Simulation summary

DFT (r2SCAN) predicts that Zr8Zn [I4/mmm] has a shear elastic modulus of 31.4 GPa, a Young's modulus (Y) of 84.4 GPa, a ν of 0.35, a ρ of 6.61 g/cm^3, a bulk modulus B of 90.5 GPa and a universal anisotropy index A^U of 1.4.
r2SCAN+U gives CaLaMn2O6 [P21/m] an average Bader volume per Ca atom of 11.7 Å³, an average Bader volume per La atom of 16.7 Å³, an average Bader volume per Mn atom of 6.9 Å³ and an average Bader volume per O atom of 11.7 Å³.
DFT (r2SCAN) predicts that Ba2Pd4InSb3 [P-4m2] has an imaginary part of the interband dielectric function at 0.5 eV of 63, an imaginary part of the interband dielectric function at 0.75 eV of 36, an imaginary part of the interband dielectric function at 1 eV of 22, an imaginary part of the interband dielectric function at 1.25 eV of 18, an imaginary part of the interband dielectric function at 1.5 eV of 16 and an imaginary part of the interband dielectric function at 2 eV of 8.8.
DFT (r2SCAN) gives Ca4GeN4 [P-1] a single-crystal elastic constant C11 of 169 GPa, a single-crystal elastic constant C12 of 65.7 GPa, a single-crystal elastic constant C13 of 55.8 GPa, a single-crystal elastic constant C22 of 186 GPa, a single-crystal elastic constant C23 of 73.0 GPa and a single-crystal elastic constant C33 of 139 GPa.
r2SCAN+rVV10 gives K2YAcTe4 [P2/m] an electron effective mass in a direction tilted 3 degrees from the a axis of 0.47 m₀, an electron effective mass me* along the b direction of 0.48 m₀ and an effective mass of electrons at an angle of 3° to the normal of the ab plane of 0.82 m₀.
PET-OMAD-S (machine-learned potential) gives MgNbPd6 [P4/mmm] a single-crystal elastic constant C44 of 97.66 GPa, a VRH Poisson's ratio of 0.296, a polycrystalline longitudinal sound velocity of 5.092 km s⁻¹, a polycrystalline shear wave velocity of 2.739 km s⁻¹ and a Debye temperature from elastic constants of 369.7 K.
vdW-DF3-opt2 gives Pb3CdSe4 [Pm-3m] a cell volume per atom of 27.8 Å³ per atom.
In experiments on unstrained Mg2PN3 (Cmc21), the band gap is 5.0 eV (powder, diffuse reflectance). DD-r2SCANH gives Mg2PN3 [Cmc21] ((100) plane strained biaxially by +2%) a theoretical bandgap of 5.86 eV.
DFT (r2SCAN) predicts that Sr2Ni4Ga3Sn [P-4m2] has a Sr 4d contribution to N(EF) in states per eV per Sr atom of 0.37, a Ni 3d contribution to N(EF) in states per eV per Ni atom of 0.62, a Ga 4s contribution to N(EF) in states per eV per Ga atom of 0.063, a Ga 4p contribution to N(EF) in states per eV per Ga atom of 0.41, a Sn 5s contribution to N(EF) in states per eV per Sn atom of 0.032 and a Sn 5p contribution to N(EF) in states per eV per Sn atom of 0.50.
r2SCAN with HSE06 band edges gives Se on Sb's site in half-Heusler NbRuSb [F-43m] (in the growth that favours it most) (remark: further charges may be stable) a formation energy (charge +1, Fermi level at VBM) of 0.23 eV and a formation energy (charge 0, Fermi level at VBM) of 1.25 eV.
DFT (r2SCAN) predicts that VPd3Pt3 [P63/m] has a first-neighbor distance r(V–Pd) of 2.70 Å and a first-neighbor distance r(Pd–Pt) of 2.71 Å.
DFT (PBEsol) predicts that Mg14Ti7O12N9 [P-3m1] has an incompressibility of 196 GPa.
r2SCAN with HSE06 band edges predicts that Cl on O's site in Hf3ZrO8 [P1] (site 1a at 0.34 0.64 0.6) has an unpaired electron count at charge +1 of 0.00, an unpaired electron count at charge 0 of 1 and an unpaired electron count at charge -1 of 0.00.
DFT (r2SCAN) predicts that ordered Ta0.5Nb0.5C [R-3m] has an absorption cross section per particle volume (C_abs/V) for a small sphere immersed in water, 400 to 700 nm of 24 μm²/μm³ and an absorption cross section per particle volume (C_abs/V) for a small sphere immersed in water, 700 to 1350 nm of 4.6 μm²/μm³.
r2SCAN+U and HSE06 gives rhombohedral lanthanum ferrite [R-3c] a strongest IR peak position of 297 1/cm, a band strength A of the most intense IR absorption of 2446 km/mol, an infrared intensity sum of 5544 km/mol and an ωLO,max of 667 1/cm.
DFT (r2SCAN) predicts that a neutral V(O) center (3-fold site) in MnHfAs2O8 [I-4m2] (36 atoms per supercell) (remark: not the ground state) has a total magnetic moment per cell of 15 μ_B and a max. atomic spin moment ms of 4.433 μ_B.
DFT (r2SCAN) gives Tl2Mn2VSe4 [C2/m] a CBM effective mass of 0.84 m₀.
DFT (r2SCAN) gives La2RhPd3Sn2 [P3m1] a first-neighbor distance r(Rh–Sn) of 2.72 Å, a first-neighbor distance r(Pd–Sn) of 2.75 Å, a first-neighbor distance r(La–Rh) of 2.96 Å and a first-neighbor distance r(La–Pd) of 3.05 Å.
r2SCAN+rVV10 gives PtTeICl [P21/m] a theoretical minimum direct band gap of 0.85 eV and a theoretical band gap including spin-orbit coupling of 0.28 eV.
PBEsol+DMFT at 600 K with a fixed double counting predicts that SrLa5Ni2N6 [P4/nmm] has a magnetic-ion contribution to the states at the poorer edge of the DMFT gap (0 if there is no gap or a wide band sets it) of 0.00 %.
DFT (r2SCAN) gives AuCu3-type TmTl3 a Tc for a Coulomb pseudopotential of 0.10 with 4f moments neglected of 2.1 K and a Tc for a Coulomb pseudopotential of 0.16 with 4f moments neglected of 1.0 K.
rev-vdW-DF2 gives a neutral Ne(i) center in ZrWO4 [I41/amd] (24-atom cell, chemical potentials of the pure elements) (remark: doubtful: it includes the strain energy of another functional's geometry) a formation energy E_f of 3.64 eV.
DFT (r2SCAN) predicts that Ba3SrRu2O9 [P-3m1] has a K/μ of 1.73, a longitudinal wave velocity of 5.48 km s⁻¹, a shear sound velocity of 3.13 km s⁻¹, an average elastic wave velocity vm of 3.48 km s⁻¹, a Debye temperature of 422 K and a κL,min of 1.1 W/m·K.
hybrid DFT (HSE06) gives the (001) face of BeSiSb2 [I-42d] (terminated by half a layer of Sb, with BeSi beneath, from the bulk band edges) a surface electron affinity (EA) of 3.93 eV.
hybrid DFT (HSE06) predicts that SrPb2Br5Cl [Cm] has a theoretical bandgap of 4.33 eV.
DFT (r2SCAN) gives YPtCuIn [F-43m] a ħω_p of 5.58 eV, a √⟨v_F²⟩ of 6.81 ×10⁵ m/s and a product of resistivity and mean free path of 11.1 ×10⁻¹⁶ Ω m².
DFT-LDA predicts that BaHfSb2O8 [C2/m] (-0.75% biaxial strain in the (001) plane) (remark: doubtful) has a harmonic average of the effective mass of holes over crystal directions of 3.084 m₀.
DFT (r2SCAN) gives HfWC2 [P63/mmc] a cell volume per atom of 11.2 Å³ per atom.
r2SCAN+rVV10 with HSE06 band edges gives a Mg(Cd) center in ordered Mg0.5Cd0.5Se [P3m1] (under the most favorable growth conditions for the defect) a formation energy (charge +2, Fermi level at VBM) of 0.88 eV and a formation energy (charge 0, Fermi level at VBM) of -0.01 eV.
r2SCAN+rVV10 shifted to the HSE06 gap gives K2LiUSe4 [P2/m] a refractive index at 46° from [001] at a wavelength of 589 nm of 2.36, a RI at 589 nm (vibration direction 28° from a) of 2.69 and a refractive index along the b axis at 589 nm of 2.79.
DFT (r2SCAN) predicts that K2SbF6 [P42/mnm] has a modulus of the Sb atomic spin moment with SO coupling of 0.17 μ_B.
DFT (r2SCAN) gives a NbPtSi/4H-SiC(0001) stack an areal energy density of the interface of 1.95 J/m².